Simulation summary

r²SCAN + spin-orbit coupling gives electron transport in rhombohedral O3 Sn1 Zr1 in R3̄ a thermoelectric power (TEP) at 600 K with doping of 1e+18 per cubic centimetre of -772 uV/K, a thermoelectric power (TEP) at 600 K with doping of 1e+19 per cubic centimetre of -574 uV/K, a thermoelectric power (TEP) at 600 K with doping of 1e+20 per cubic centimetre of -375 uV/K and a thermoelectric power (TEP) at 600 K with doping of 1e+21 per cubic centimetre of -176 uV/K.
DFT (r2SCAN) predicts that tetragonal B2 Be1 Rh5 Sc2 in P4/mbm has a net magnetization of 0.00 μB per atom.
DFT (r2SCAN) gives orthorhombic Co1 Mn1 Pt1 V1 in Pmmm a magnitude of the V spin magnetic moment with spin-orbit coupling of 1.86 μB, a magnitude of the Mn spin magnetic moment with spin-orbit coupling of 3.44 μB, a magnitude of the Co spin magnetic moment with spin-orbit coupling of 1.55 μB and a total spin magnetic moment with spin-orbit coupling of 2.81 μB per formula unit.
DFT (r2SCAN) gives the (0001) surface of AgCuP2S2 in P31 (remark: may be polar) a surface energy per unit area of 0.53 J m⁻².
DFT (r2SCAN) predicts that Sc3In3TiS8 in R-3m (remark: has imaginary modes; without LO-TO splitting) has a maximum zone-center phonon frequency (no LO-TO splitting) of 338 cm^-1.
DFT (r2SCAN) gives a (001)-oriented surface of monoclinic Fe2 S1 Se3 in Pm (outermost layer Se, subsurface Fe and Se, from the bulk band edges) a surface IP of 5.02 eV.
hybrid DFT (HSE06) gives orthorhombic Cl6 Na1 Rb2 Ti1 in Immm a largest unsigned sphere-projected magnetic moment among titanium sites of 0.82 μB.
hybrid DFT (HSE06) predicts that a (110)-oriented surface of orthorhombic O7 Sn2 Zn3 in Cmc2₁ (outermost layer O, subsurface Zn, from the bulk band edges) has a surface electron affinity χ of 5.45 eV.
DFT (r2SCAN) predicts that orthorhombic Ge4 Ir1 La2 Pd1 in Amm2 has a real relative permittivity (n² − k²) at 633 nm of 0.05 and an imaginary part of the relative permittivity at 633 nm of 14.
DFT (r2SCAN) gives hexagonal Au7 Ga2 in P6̄2m a nearest-neighbour Au–Ga distance of 2.65 Å and a smallest gold–gold separation d_min of 2.84 Å.
DFT (r2SCAN) predicts that hexagonal In1 Nb6 Se5 Te3 in P6̄ has a σ_abs/V for a small spherical nanoparticle in water at λ = 400–700 nm of 9.5 μm²/μm³ and a σ_abs/V for a small spherical nanoparticle in water at λ = 700–1350 nm of 3.1 μm²/μm³.
MACE-MPA-0 (machine-learned potential) predicts that PbO in Imm2 (-0.8% biaxial strain in the (001) plane) has an energy difference ΔE with respect to the unstrained lattice of 0.576 meV/atom and an average in-plane normal stress (+ tensile, − compressive) of -0.518 GPa.
r²SCAN+rVV10 predicts that F4̄3m CuBr(110) with a P4̄m2 InGaAs₂(112) [zincblende (110)] overlayer (remark: not checked against measurements) has an Ev(InGaAs₂) - Ev(CuBr) of -0.11 eV and an Ec(InGaAs₂) - Ec(CuBr) of -0.74 eV.
r²SCAN+rVV10 gives a TiN(001) coating on CeO₂(111) (remark: this method failed a lab check: a work of adhesion's change between two substrates) a work of interfacial separation per unit area of 1.52 J m⁻², a min(W_sep, 2γ_metal) of 1.52 J m⁻² and a Young contact angle θY of 98.4 deg.
DFT (r2SCAN) predicts that Cᵢ migration in trigonal lanthanum sesquioxide in P3̄m1 (hexagonal, charge state +4) has a migration barrier in the (0 0 1) plane of 1.44 eV and an upper bound to the energy barrier for migration in three dimensions of 2.69 eV.
DFT (r2SCAN) predicts that sodium cyanide phase III has a computed hydrostatic deformation potential of the lowest direct gap (dE/d ln V) of -0.26 eV and a bulk modulus of 24.6 GPa.
DFT (r2SCAN) predicts that cubic neodymium tin oxide in Fd3̄m has a centre wavenumber of the strongest Raman band of 309 cm^-1 and an average electronic dielectric constant of 4.16.
r²SCAN+rVV10 predicts that tetragonal Br2 Cl4 Cs2 Np1 in I4/mmm has a formation energy of -2.24 eV/atom.
mBJ predicts that NaMnPO5 in P-1 (+4.5% shear strain between [001] and [010]) has a net magnetization of 0.00 μB per atom.
DFT (r2SCAN) gives tetragonal Ag1 Pd2 Pt1 in P4/mmm (remark: doubtful) a density of states N(E) averaged over approximately EF ± 0.2 eV of 0.958 states/eV per atom and an avg. Fermi velocity vF of 3.470 10⁵ m/s.
DFT (r2SCAN) predicts that monoclinic As2 La1 P1 in Pm (at 300 K) has a frequency below which phonons contribute 50% of κL in 100 nm grains of 72 cm^-1 and a frequency below which phonons contribute 90% of κL in 100 nm grains of 139 cm^-1.
DFT (r2SCAN) gives tetragonal Cu1 Fe1 Ge1 in P4/nmm a computed band gap of 0.00 eV.
DFT (r2SCAN) predicts that the 99Ru Mössbauer resonance in tetragonal Mg1 Ru2 Sb2 in I4/mmm has a Ru isomer shift δ (vs. Ru metal) of -0.70 mm/s, a signed quadrupole coupling constant (QCC) of Ru of -0.03 mm/s, a Vzz at the Ru nucleus of -0.41 ×10²¹ V/m² and a Ru quadrupolar asymmetry parameter ηQ of 0.00.
DFT (r2SCAN) gives AuSe in C2/c a g(EF) of 0.26 per eV per atom.
DFT (r2SCAN) predicts that rock-salt zinc monoxide in Fm3̄m has an a of 4.268 Å, a theoretical density of 6.955 g/cm³, an average distance from each atom to its closest neighbor of 2.134 Å and a Zn–neighbour distance averaged over the 6 closest atoms of 2.134 Å. Measurements on it find a = 4.28 Å (powder, energy-dispersive synchrotron X-ray diffraction) and a density of 6.91 g/cm³ (rock salt).
r²SCAN + spin-orbit coupling gives triclinic As1 Se2 Te1 in P1 (remark: The undoped crystal's own electrons and holes change the coefficient by 10 μV/K or more up to 10¹⁸ per cm³ at 900 K, and the second set's often at heavier doping and lower temperature too. Those values hang on the gap, and on giving electrons and holes the same relaxation time. r2SCAN usually makes a gap too narrow. HSE06 gives these bands a gap of 1.35 eV) an intrinsic conductivity normalised by the scattering time τ along the axis of highest σ at 600 K of 0.00081 ×10¹⁸ per Ω m s, an intrinsic conductivity normalised by the scattering time τ along the axis of highest σ at 900 K of 0.034 ×10¹⁸ per Ω m s, an intrinsic conductivity per relaxation time σ/τ at 600 K along the second most conductive axis of 0.00055 ×10¹⁸ per Ω m s, an intrinsic conductivity per relaxation time σ/τ at 900 K along the second most conductive axis of 0.021 ×10¹⁸ per Ω m s, a smallest principal value of intrinsic σ/τ at 600 K of 0.00025 ×10¹⁸ per Ω m s and a smallest principal value of intrinsic σ/τ at 900 K of 0.011 ×10¹⁸ per Ω m s.
DFT (r2SCAN) gives orthorhombic Cu5 Ni5 Y2 in Pmmm a resistivity × MFP, worst axis of 18.7 ×10⁻¹⁶ Ω m².
DFT (r2SCAN) predicts that trigonal Au1 Rh1 Sn2 in P3̄m1 has an atomic volume of 20.6 Å³ per atom.
r²SCAN+rVV10 gives rhombohedral Al1 Ca1 Cu1 Sr1 in R3m a color coordinate L* of 85, an a* of 1, a CIELAB yellow-blue coordinate b* of 6 and a chroma C* of 6.
hybrid DFT (HSE06) gives trigonal Mo1 S1 Se2 Te1 W1 in P3m1 a computed band gap of 0.00 eV.
DFT (PBEsol) gives Ba2CdH6 in Fm-3m a frequency of the lowest Γ-point optical mode (negative values denote imaginary frequencies) of 98.61 cm^-1, a mean electronic dielectric constant ε∞ of 6.117, a zero-frequency electronic refractive index (directional average) of 2.473 and an optical anisotropy Δn (ne − no) of 0.000.
DFT (r2SCAN) gives orthorhombic Ge1 N1 Sn1 Y4 in Cmcm a Vzz at the Sn nucleus of -6.10 ×10²¹ V/m², a Sn quadrupolar asymmetry parameter ηQ of 0.06, a Vzz at the Ge nucleus of -4.46 ×10²¹ V/m², a Ge quadrupolar asymmetry parameter ηQ of 0.03, a Ge quadrupolar coupling constant CQ (absolute value) of 21.1 MHz and a highest nuclear quadrupole resonance frequency of germanium of 3.52 MHz.